Calculated properties

r²SCAN run on Ag3AsO4 (silver arsenate) in R3c finished: unit-cell parameter a = 8.698 Å, c = 10.62 Å, calculated density = 6.620 g/cc, mean nearest-neighbor separation = 1.919 Å [expt.: Ag3AsO4 (P-43n): density = 6.66 g/cm³ (298 K)]
r²SCAN run on Al5InP5Sb in Cm, Ge_{P} center (site 2 of 5), substitution level 1/15 finished: unit-cell parameter a = 13.39 Å, unit-cell parameter b = 3.961 Å, c = 11.41 Å, mean dopant–neighbour distance over the 4 closest atoms = 2.474 Å, change in cell volume per atom = 0.583 %
r²SCAN run on francium scandium selenide (FrScSe2) in P63/mmc, Rb_{Fr} center, substitution level 1/8 finished: unit-cell parameter a = 4.059 Å, c = 16.71 Å, mean dopant–neighbour distance over the 6 closest atoms = 3.543 Å, change in cell volume per atom = -0.918 %
PBEsol run on K4IClBr2 in I-4, +0.75% biaxial strain in the (001) plane finished: unit-cell parameter a = 7.504 Å, c = 14.00 Å, calculated density = 2.016 g/cc, mean nearest-neighbor separation = 3.104 Å, minimum distance from Br to its nearest neighbors = 3.151 Å, first-shell Br bond distance (max.) = 3.182 Å
HSE06 run on Ca3OSi in Imma, +0.5% strain applied along the [010] axis finished: unit-cell parameter a = 6.649 Å, unit-cell parameter b = 9.460 Å, c = 6.671 Å, calculated density = 2.601 g/cc, mean nearest-neighbor separation = 2.512 Å, minimum distance from Si to its nearest neighbors = 3.098 Å [expt.: Ca3OSi (Imma): a = 6.668, b = 9.43, c = 6.668 Å (single crystal, 295 K, single-crystal XRD, on the paper's own axes)]
r²SCAN run on In3GaP4 in P-4m2 finished: unit-cell parameter a = 4.089 Å, c = 11.63 Å
r²SCAN run on AlBGaInP4 in I-4 finished: unit-cell parameter a = 5.352 Å, c = 10.62 Å, calculated density = 3.779 g/cc, mean nearest-neighbor separation = 2.177 Å
r²SCAN run on delta-chromium, Ta_{Cr} center (14-fold site), substitution level 1/32 finished: unit-cell parameter a = 4.538 Å, mean dopant–neighbour distance over the 14 closest atoms = 2.686 Å, change in cell volume per atom = 1.934 %